Computed values

Formula  Space group  System  Functional  Remark  Result  experiment
MnVO3  Cc  -  r2SCAN+U  -  atomic volume 10.4 Å^3/atom  -
3R-CaSi₂  R3̄m  -  GGA-PBEsol  -  phonon-induced electrical resistivity parallel to the basal plane at 300 K 40.06 μΩ cm; 300 K lattice-scattering resistivity along c 27.70 μΩ cm; EPC constant λ 0.166; conduction-electron mean free path at 300 K 13.28 nm  resistivity 33.2 μΩ cm (3-layer polytype, polycrystal, 273 K)
tetragonal AgInTe₂  I4̄2d  -  r2SCAN+rVV10  -  mass per unit volume 5.92 g cm⁻³; ΔE vs. competing phases -26 meV per atom  density 6.08 g/cm³ (chalcopyrite)
triclinic Na₃Ni₄O₈  P1  -  PBE+U  -  ΔHf -1.14 eV/atom  -
SnCdSe₂  -  two-dimensional crystal  GGA-PBE  doubtful  electron affinity χ 4.11 eV  -
hexagonal LaIrIn  P6̄2m  -  r²SCAN  -  atomic volume 23.3 Å^3/atom  -
rock-salt NbC  -  biaxially strained by +0.8% in the (111) plane  MEAM (force field)  -  atomic volume 12.0 Å^3/atom  unstrained NbC (Fm-3m): volume 11.16 Å³/atom (diffraction)
hexagonal NiNb₃S₆  P6₃22  -  r²SCAN  -  atomic volume 17.4 Å^3/atom  volume 17.12 Å³/atom (diffraction)